Simulation summary

DFT-r2SCAN predicts that yttrium monosilicide (YSi) in P21/m, No. 11 has an average linear CTE at room temperature of 9.040 ppm/°C, a Grüneisen coefficient at a temperature of 300 K of 1.436, a Cp at room temperature of 46.76 J/(mol K) and an entropy S at T = 298.15 K of 56.10 J/(mol K).

DFT-PBEsol predicts that AlB3P4 in Cm, No. 8 has an average linear CTE at room temperature of 2.502 ppm/°C, a Grüneisen coefficient at a temperature of 300 K of 0.482, a Cp at room temperature of 135.92 J/(mol K) and an entropy S at T = 298.15 K of 110.72 J/(mol K).

Measurements on Cr (Im-3m) find a linear thermal expansion coefficient of 6 10⁻⁶/K (bcc), a Grüneisen parameter of 1.3 (from cV/beta extrapolated to 0 K), a heat capacity of 23.35 J/(mol K) (A2 (bcc), 298 K) and a standard entropy of 23.8 J/(mol K) (298.15 K, evaluated compilation). DFT-r2SCAN predicts that chromium (Cr) in Im-3m, No. 229 has an average linear CTE at room temperature of 6.075 ppm/°C, a Grüneisen coefficient at a temperature of 300 K of 1.578, a Cp at room temperature of 22.41 J/(mol K) and an entropy S at T = 298.15 K of 21.84 J/(mol K).

PET-OMAD-S (machine-learned potential) predicts that VMoIr6 in Fm-3m, No. 225 has an average linear CTE at room temperature of 7.484 ppm/°C, a Grüneisen coefficient at a temperature of 300 K of 2.709, a Cp at room temperature of 193.36 J/(mol K) and an entropy S at T = 298.15 K of 267.20 J/(mol K).

DFT-r2SCAN predicts that BaSr2Si6 in R-3, No. 148 has an average linear CTE at room temperature of 10.37 ppm/°C, a Grüneisen coefficient at a temperature of 300 K of 1.130, a Cp at room temperature of 206.01 J/(mol K) and an entropy S at T = 298.15 K of 265.05 J/(mol K).

DFT-r2SCAN gives Ir2B3 in P63/mmc (remark: doubtful: differences from other cells or methods may come from unequal k-meshes, smearings or other settings) an average linear CTE at room temperature of 6.966 ppm/°C, a Grüneisen coefficient at a temperature of 300 K of 2.010 and an entropy S at T = 298.15 K of 106.80 J/(mol K).

PET-OMAD-S (machine-learned potential) gives distrontium germanide (Sr2Ge) in Fm-3m, No. 225 an average linear CTE at room temperature of 19.38 ppm/°C, a Grüneisen coefficient at a temperature of 300 K of 1.360, a Cp at room temperature of 75.15 J/(mol K) and an entropy S at T = 298.15 K of 138.51 J/(mol K).

PET-OMAD-S (machine-learned potential) predicts that Sc4Pt4Bi3Sb in P-43m, No. 215 has an average linear CTE at room temperature of 10.11 ppm/°C, a Grüneisen coefficient at a temperature of 300 K of 1.799, a Cp at room temperature of 290.8 J/(mol K) and an entropy S at T = 298.15 K of 450.4 J/(mol K).